Calculated properties

[r²SCAN+U+rVV10 shifted to the HSE06 gap] Cs2CrI2Cl2 [Cmce]: static index of refraction (electronic only) = 1.81, electronic contribution to the dielectric constant = 3.27, optical constant n at 589 nm = 1.86, long-wavelength Δn = 0.045, birefringence at 589 nm = 0.036, Abbe value = 17
[r²SCAN+rVV10 shifted to the HSE06 gap] C7H8N2 [No. 82]: static index of refraction (electronic only) = 1.79, electronic contribution to the dielectric constant = 3.19, optical constant n at 589 nm = 1.83, long-wavelength Δn = 0.091, birefringence at 589 nm = 0.101, Abbe value = 22
[r²SCAN shifted to the HSE06 gap] Ba2ZnSe2F2 [No. 115]: static index of refraction (electronic only) = 2.15, electronic contribution to the dielectric constant = 4.62, optical constant n at 589 nm = 2.25, long-wavelength Δn = 0.094, birefringence at 589 nm = 0.121, Abbe value = 14
[r²SCAN+rVV10 shifted to the HSE06 gap] thallium(I) fluoride [No. 129]: static index of refraction (electronic only) = 2.13, electronic contribution to the dielectric constant = 4.56, optical constant n at 589 nm = 2.23, long-wavelength Δn = 0.039, birefringence at 589 nm = 0.057, Abbe value = 15 [experimental value: TlF (Pbcm): refractive index = 2.055 (at 589 nm)]
[r²SCAN shifted to the HSE06 gap] AgAlSi3O8 [No. 2]: static index of refraction (electronic only) = 1.58, electronic contribution to the dielectric constant = 2.51, optical constant n at 589 nm = 1.59, long-wavelength Δn = 0.013, birefringence at 589 nm = 0.014, Abbe value = 73
[r²SCAN shifted to the HSE06 gap] PrBi2O4Br [P4/mmm]: static index of refraction (electronic only) = 2.28, electronic contribution to the dielectric constant = 5.21, optical constant n at 589 nm = 2.39, long-wavelength Δn = 0.132, birefringence at 589 nm = 0.148, direct absorption onset at α = 1 μm⁻¹ = 3.02 eV
[r²SCAN+U shifted to the HSE06 gap] NiS3O9 [No. 9]: static index of refraction (electronic only) = 1.66, electronic contribution to the dielectric constant = 2.75, optical constant n at 589 nm = 1.69, long-wavelength Δn = 0.111, birefringence at 589 nm = 0.124, Abbe value = 31
[r²SCAN+U shifted to the HSE06 gap] Ba3Fe2TiO9 [P-3m1]: static index of refraction (electronic only) = 2.59, electronic contribution to the dielectric constant = 6.70, optical constant n at 589 nm = 4.05, long-wavelength Δn = 0.059, birefringence at 589 nm = 0.031, direct absorption onset at α = 1 μm⁻¹ = 1.75 eV
[r²SCAN shifted to the HSE06 gap] YTaPd2Sn2 [No. 31]: static index of refraction (electronic only) = 4.42, electronic contribution to the dielectric constant = 19.5, optical constant n at 589 nm = 5.06, long-wavelength Δn = 0.073, birefringence at 589 nm = 0.481, direct absorption onset at α = 1 μm⁻¹ = 1.11 eV
[r²SCAN+rVV10 shifted to the HSE06 gap] C16H10N2O3 [No. 2]: static index of refraction (electronic only) = 1.85, electronic contribution to the dielectric constant = 3.42, optical constant n at 589 nm = 1.92, long-wavelength Δn = 0.310, birefringence at 589 nm = 0.361, Abbe value = 17
[r²SCAN shifted to the HSE06 gap] Co3VSe4 [No. 160]: static index of refraction (electronic only) = 3.19, electronic contribution to the dielectric constant = 10.2, optical constant n at 589 nm = 3.78, long-wavelength Δn = 0.323, birefringence at 589 nm = 0.461, direct absorption onset at α = 1 μm⁻¹ = 1.73 eV
[r²SCAN+rVV10 shifted to the HSE06 gap] tin disulfide [No. 166]: static index of refraction (electronic only) = 2.62, electronic contribution to the dielectric constant = 6.88, optical constant n at 589 nm = 2.81, long-wavelength Δn = 0.136, birefringence at 589 nm = 0.127, direct absorption onset at α = 1 μm⁻¹ = 2.56 eV [experimental value: SnS2 (CdI2 type, P-3m1): size of the birefringence = 0.69 (single crystal, at 690 nm); SnS2 (P-3m1): refractive index = 2.85 (in the basal plane), electronic permittivity = 5.7 (along c)]
[r²SCAN+rVV10 shifted to the HSE06 gap] AgVP2S6 [No. 13]: static index of refraction (electronic only) = 2.66, electronic contribution to the dielectric constant = 7.07, optical constant n at 589 nm = 2.67, long-wavelength Δn = 0.468, birefringence at 589 nm = 0.456, direct absorption onset at α = 1 μm⁻¹ = 1.65 eV
[r²SCAN+rVV10 shifted to the HSE06 gap] KNaCe2S4 [Imma]: static index of refraction (electronic only) = 2.05, electronic contribution to the dielectric constant = 4.20, optical constant n at 589 nm = 2.12, long-wavelength Δn = 0.003, birefringence at 589 nm = 0.004, direct absorption onset at α = 1 μm⁻¹ = 2.74 eV
[r²SCAN+rVV10 shifted to the HSE06 gap] PdGeO4 [No. 12]: static index of refraction (electronic only) = 2.40, electronic contribution to the dielectric constant = 5.78, optical constant n at 589 nm = 2.54, long-wavelength Δn = 0.521, birefringence at 589 nm = 0.608, Abbe value = 13
[r²SCAN shifted to the HSE06 gap] hexagonal gallium(III) sulfide: static index of refraction (electronic only) = 2.34, electronic contribution to the dielectric constant = 5.48, optical constant n at 589 nm = 2.45, long-wavelength Δn = 0.010, birefringence at 589 nm = 0.014, Abbe value = 16 [experimental value: Ga2S3 (β, monoclinic, Cc): size of the birefringence = 0.0239 (single crystal); Ga2S3 (γ, F-43m): electronic permittivity = 5.8 (298 K, infrared reflectivity)]